Calculated properties

With r²SCAN, we obtain for tin oxide (SnO2) (space group Pbca) a mean atomic volume of 12.6 Å3/atom. In experiments on SnO2 (P42/mnm), the volume is 11.97 Å³/atom (diffraction).
With r²SCAN, we obtain for a substitutionally disordered alloy of (CuxIn1−x)2O (x = 0.95) (space group Pn-3m) (remark: The cell didn't keep the structure that is given, since its atoms moved up to 1.3 Å from their sites, so its values are those of a distorted form) an avg. interatomic distance for bonded Cu–O pairs of 1.85 Å and an avg. interatomic distance for bonded In–O pairs of 2.45 Å.
Calculations on Na2O2 (space group P-62m) with r²SCAN yield a Frohlich constant for electrons of 3.51, an electron polaron binding energy Ep of 181 meV, an effective mass of the electron polaron of 1.8 m_0, a hole polaron coupling constant (Froehlich alpha) of 7.01 and an effective longitudinal optical phonon frequency of 49 meV.
Calculations on RhPd14In (space group Amm2) with r²SCAN yield a saturation magnetisation μ_0M_s of 0.25 T and a spin polarization of the density of states at the Fermi level of -60 %.
Calculations on Na6NiBr6Cl2 (space group Fm-3m) with r2SCAN+U+rVV10 yield a ΔEf of -1.63 eV/atom.
Calculations on AcPSe (space group I4mm) with r2SCAN+rVV10 shifted to the HSE06 gap yield a n(0) of 2.90, an ε_inf of 8.42, a refractive index at 589 nm of 3.13, a long-wavelength birefringence of 0.049, a double refraction for 589 nm light of 0.141 and an absorption threshold for vertical transitions at α = 1 μm⁻¹ of 0.76 eV.
With HSE06, we obtain for Se-site F in ZnAlAsSe (space group R3m) a (−/+) thermodynamic transition level above the valence band edge of 1.80 eV and a (−/+) thermodynamic transition level below the conduction band edge of 0.62 eV.
Calculations on europium iridium germanide (EuIr2Ge2) (space group I4/mmm) with r²SCAN yield a plasma frequency ωp of 3.80 eV, an rms Fermi velocity ⟨v_F²⟩^(1/2) of 4.75 ×10⁵ m/s, a resistivity–mean free path product (ρλ) of 17.4 ×10⁻¹⁶ Ω m², a plasma frequency along the direction where it is lowest of 3.20 eV, a max. plasma freq. of 4.79 eV and a ρλ product along the best axis of 11.4 ×10⁻¹⁶ Ω m².